| formula | space group | system | measured | theory | result |
|---|---|---|---|---|---|
| Ru₂HfY | P4/mmm | - | - | r²SCAN | real part of the dielectric function at 633 nm 0.18; absorptive part ε2 of the complex permittivity for 633 nm light 19 |
| Al₃Zr₃Sc₂ | Pm | - | - | r²SCAN | atomic volume 20.5 A^3/atom |
| scheelite-type strontium chromate(VI) | - | - | SrCrO4 (P21/c): band gap 2.44 eV (powder, UV-visible diffuse reflectance) | GW (G0W0@r²SCAN) | theoretical electronic band gap 4.76 eV |
| OsNaH₂Cl₈ | C2/m | - | - | r²SCAN+rVV10 | Na-site Vzz -0.39 ×10²¹ V/m²; electric field gradient asymmetry η at the sodium nucleus 0.34; magnitude of CQ(Na) 0.989 MHz; highest Na NQR frequency 0.504 MHz; H-site Vzz 2.17 ×10²¹ V/m²; electric field gradient asymmetry η at the hydrogen nucleus 0.03 |
| HfZrSn2As2 | Ima2 | - | - | SevenNet-l3i5 (machine-learned potential) | transverse elastic wave velocity in the polycrystal 1.827 km/s; ΘD (elastic) 222.4 K |
| nickel sulphate (NiSO₄) | P2₁/m | temp. 300 K | - | r²SCAN+U+rVV10 | cutoff frequency for 50% of the phonon heat transport 66 1/cm; cutoff frequency for 90% of the phonon heat transport 174 1/cm |
| ZrPt2Se5Te | Cm | sheet, 1 layer | - | HSE06+D3 | cleavage energy 0.27 J m⁻² |
| Ga₂Ag₃Ba | P6/mmm | - | - | r²SCAN | reflectivity (450 nm) 69 %; reflectivity (550 nm) 70 %; reflectivity (633 nm) 73 %; reflectivity (650 nm) 73 % |
| NiNa₆Si₂ | P3̄m1 | - | - | r²SCAN | current spin polarisation (positive for majority spin) 0.00 %; minimum plasma frequency over all directions 3.22 eV; highest Drude plasma frequency along any direction 4.77 eV; resistivity × mean free path (ρλ) 20.4 10⁻¹⁶ Ω m²; resistivity–mean free path product along the most favorable axis 17.0 10⁻¹⁶ Ω m²; ρλ figure of merit along the least favorable axis 33.9 10⁻¹⁶ Ω m² |
| Ni₂Y₃Ge₄ | C2/m | - | - | r²SCAN | elastic constant C46 3.6 GPa |
| Ga₅CuSe₈ | P4̄2m | - | - | HSE | theoretical electronic band gap 1.47 eV |
| PdCa₃Sb₂ | Pnma | - | - | HSE | theoretical electronic band gap 0.61 eV |
| AlZnAu₄ | C2/c | - | - | r²SCAN | average Bader volume of Au 21.2 Å³; average Bader volume of Zn 11.5 Å³; average Bader volume of Al 6.2 Å³ |
| Sc₂MgGeO₆ | P3̄m1 | +0.8% equibiaxial strain in (0001) | - | GAM | lowest optical phonon frequency at Γ (imaginary shown as negative) 26.50 1/cm |
| La3BiO3 | C2/c | - | - | r²SCAN | B0 56 GPa |
| SnHgSeTe | Amm2 | - | - | rVV10 | formation enthalpy -0.12 eV atom⁻¹ |